## S5TeTi3 (P3m1)
r2SCAN+rVV10 results
energy above hull: 35 meV/atom
cohesive energy: 5.03 eV/atom
states at Fermi level: 0.24 per eV per atom
unenhanced Sommerfeld coefficient: 5.13 mJ/(mol K²)
density: 3.87 g/cm³
formation energy with spin-orbit coupling: -1.398 eV/atom

## AgNi3Ru2 (P4/mmm), lattice fixed to that of Fe2Ni3Ag
PBEsol+DMFT results
electronic heat capacity coefficient γ: 21.198 mJ/(mol K²)

## CuTe8Ti4 (F-43m)
PBEsol+DMFT results
electronic heat capacity coefficient γ: 26.53 mJ/(mol K²)

## ZrAuAl (F-43m)
PBEsol results
lowest optical phonon at the zone centre (negative if imaginary): 194.5 cm⁻¹
mean linear thermal expansion coefficient at 300 K: 7.460 10⁻⁶/K
mean Grüneisen parameter at 300 K: 1.525
heat capacity at constant pressure at 300 K: 70.23 J/(mol K)
entropy at 298.15 K: 94.77 J/(mol K)

## CuGa4Pt2Sr (R-3m)
r2SCAN results
energy above hull: 116 meV/atom
cohesive energy: 4.12 eV/atom
states at Fermi level: 0.36 per eV per atom
unenhanced Sommerfeld coefficient: 6.80 mJ/(mol K²)
density: 9.34 g/cm³
formation energy with spin-orbit coupling: -0.555 eV/atom

## As2Cd (I4122)
PBEsol results
mean linear thermal expansion coefficient at 300 K: 7.624 10⁻⁶/K
mean Grüneisen parameter at 300 K: 0.625
heat capacity at constant pressure at 300 K: 71.70 J/(mol K)
entropy at 298.15 K: 119.37 J/(mol K)

## AgLa2Zn2 (C2/m)
r2SCAN results
energy above hull: 25 meV/atom
cohesive energy: 3.06 eV/atom
states at Fermi level: 0.68 per eV per atom
unenhanced Sommerfeld coefficient: 8.05 mJ/(mol K²)
density: 6.88 g/cm³

## ferroelectric H2O4PRb
r2SCAN results
vibrational entropy (50 K): 20.0 J/(mol K)
vibrational entropy (100 K): 51.2 J/(mol K)
vibrational entropy (200 K): 102.4 J/(mol K)
vibrational entropy (298 K): 141.6 J/(mol K)
vibrational entropy (600 K): 232.8 J/(mol K)
vibrational entropy (1000 K): 316.8 J/(mol K)

## face-centered cubic Pd
PBEsol+DMFT results
electronic heat capacity coefficient γ: 6.721 mJ/(mol K²)
observed: Sommerfeld coefficient 9.42 mJ/(mol K²) (low-temperature calorimetry)

## In4Sn5 (C2/m)
r2SCAN results
cohesive energy: 2.82 eV/atom
states at Fermi level: 0.41 per eV per atom
unenhanced Sommerfeld coefficient: 8.73 mJ/(mol K²)
density: 7.15 g/cm³
formation energy with spin-orbit coupling: 0.061 eV/atom

## N5Sc3Zn3 (P63/mmc)
r2SCAN, harmonic results
ratio of the lowest phonon gap's upper edge to its lower (1 if there is no gap) by r2SCAN: 1
zero-point energy by r2SCAN: 63.1 meV per atom
vibrational entropy at 298 K by r2SCAN: 216 J/(mol K)

## RhPtCu2 (C2/m)
r2SCAN results
energy above hull: 54 meV/atom
cohesive energy: 4.80 eV/atom
states at Fermi level: 0.88 per eV per atom
unenhanced Sommerfeld coefficient: 8.28 mJ/(mol K²)
density: 13.36 g/cm³
formation energy with spin-orbit coupling: -0.071 eV/atom

## SiTa3 (I-4)
r2SCAN results
energy above hull: 27 meV/atom
cohesive energy: 7.59 eV/atom
states at Fermi level: 0.53 per eV per atom
unenhanced Sommerfeld coefficient: 4.96 mJ/(mol K²)
density: 14.09 g/cm³
formation energy with spin-orbit coupling: -0.471 eV/atom
observed: SiTa3 (P42/n): formation enthalpy -36.9 kcal/mol (298 K); SiTa3 (PTi3 type, P42/n): density 14.11 g/cm³

## NiPt4 (C2/m)
PBEsol+DMFT results
electronic heat capacity coefficient γ: 26.805 mJ/(mol K²)

## ThCr2Si2-type Co2P2Sr, double counting: fixed, bands: pbesol, kelvin: 600
PBEsol+DMFT at 600 K with a fixed double counting results
magnetic ions' share of the states at the poorer edge of the gap by DMFT, taken as 0 if there is no gap or a wide band sets it: 0.00 %
electronic heat capacity coefficient by DMFT: 21.5 mJ/(mol K²)
observed: Co2P2Sr (I4/mmm): Sommerfeld coefficient 39.6 mJ/(mol K²)

## Al8Au5Si2Y2 (Cmmm)
r2SCAN results
energy above hull: 1 meV/atom
cohesive energy: 4.37 eV/atom
states at Fermi level: 0.34 per eV per atom
unenhanced Sommerfeld coefficient: 13.4 mJ/(mol K²)
density: 7.49 g/cm³
formation energy with spin-orbit coupling: -0.679 eV/atom

## RhSc2Y (Pnma)
r2SCAN results
energy above hull: 23 meV/atom
cohesive energy: 4.93 eV/atom
states at Fermi level: 0.93 per eV per atom
unenhanced Sommerfeld coefficient: 8.76 mJ/(mol K²)
density: 5.03 g/cm³

## glassy Zr0.72Si0.28O2
r2SCAN+rVV10 results
remark: a learned potential made the glass
vibrational entropy at 300 K: 2.08 k_B per atom
zero-point energy: 78.4 meV/atom

## TaTi8 (I4/mmm)
r2SCAN results
energy above hull: 101 meV/atom
cohesive energy: 4.95 eV/atom
states at Fermi level: 1.47 per eV per atom
unenhanced Sommerfeld coefficient: 31.23 mJ/(mol K²)
density: 5.97 g/cm³
formation energy with spin-orbit coupling: 0.097 eV/atom

## SrRhIrB2 (I-4m2)
r2SCAN results
energy above hull: 51 meV/atom
cohesive energy: 5.98 eV/atom
states at Fermi level: 0.10 per eV per atom
unenhanced Sommerfeld coefficient: 1.15 mJ/(mol K²)
density: 8.30 g/cm³
formation energy with spin-orbit coupling: -0.628 eV/atom

## MnRu2Zr3 (P4/mmm)
r2SCAN results
energy above hull: 51 meV/atom
cohesive energy: 5.95 eV/atom
states at Fermi level: 0.49 per eV per atom
unenhanced Sommerfeld coefficient: 6.90 mJ/(mol K²)
density: 8.38 g/cm³

## Heusler Co2FeIn
r2SCAN results
energy above hull: 150 meV/atom
cohesive energy: 4.09 eV/atom
states at Fermi level: 0.60 per eV per atom
unenhanced Sommerfeld coefficient: 5.68 mJ/(mol K²)
density: 9.14 g/cm³

## amorphous Hf58Sr42 oxide
r2SCAN+rVV10 results
remark: a learned potential made the glass
vibrational entropy at 300 K: 2.80 k_B per atom
zero-point energy: 59.5 meV/atom

## oP10-B4Fe
r2SCAN results
volume at 300 K: 7.20 Å³/atom
density at 300 K: 4.57 g/cm³
static bulk modulus: 273 GPa
bulk modulus at 0 K: 263 GPa
bulk modulus at 300 K: 261 GPa
heat capacity at constant pressure at 300 K: 75.5 J/(mol K)
observed: volume 7.28 Å³/atom (diffraction), bulk modulus 252 GPa (orthorhombic Pnnm, 300 K, single crystal X-ray diffraction in diamond anvil cell)

## BiRhS (P213)
PET-OMAD-S (machine-learned potential) results
lowest optical phonon at the zone centre (negative if imaginary): 74.23 cm⁻¹
mean linear thermal expansion coefficient at 300 K: 9.337 10⁻⁶/K
mean Grüneisen parameter at 300 K: 1.757
heat capacity at constant pressure at 300 K: 70.17 J/(mol K)
entropy at 298.15 K: 94.56 J/(mol K)

## CaCuOS (P4/nmm)
PBEsol+DMFT results
electronic heat capacity coefficient γ: 4.428 mJ/(mol K²)

## Co2Pt3 (C2/m), on the lattice of Co2Ni3
PBEsol+DMFT results
electronic heat capacity coefficient γ: 27.565 mJ/(mol K²)

## AuPd2Zn (Fm-3m)
r2SCAN results
energy above hull: 51 meV/atom
cohesive energy: 3.62 eV/atom
states at Fermi level: 0.25 per eV per atom
unenhanced Sommerfeld coefficient: 2.32 mJ/(mol K²)
density: 12.91 g/cm³
formation energy with spin-orbit coupling: -0.353 eV/atom

## As4TiV3Zr4 (C2/m)
PBEsol+DMFT results
electronic heat capacity coefficient γ: 13.91 mJ/(mol K²)

## P2SbZr5 (I4/mcm)
r2SCAN results
energy above hull: 0.0 meV/atom
cohesive energy: 5.92 eV/atom
states at Fermi level: 0.45 per eV per atom
unenhanced Sommerfeld coefficient: 8.40 mJ/(mol K²)
density: 6.81 g/cm³
formation energy with spin-orbit coupling: -1.194 eV/atom

## InLa5Sn3 (P63/mcm)
r2SCAN results
energy above hull: 77 meV/atom
cohesive energy: 4.33 eV/atom
states at Fermi level: 0.79 per eV per atom
unenhanced Sommerfeld coefficient: 16.65 mJ/(mol K²)
density: 6.68 g/cm³
formation energy with spin-orbit coupling: -0.797 eV/atom

## Zr2MoGe6 (C222)
r2SCAN results
energy above hull: 102 meV/atom
cohesive energy: 4.84 eV/atom
states at Fermi level: 0.24 per eV per atom
unenhanced Sommerfeld coefficient: 5.04 mJ/(mol K²)
density: 7.75 g/cm³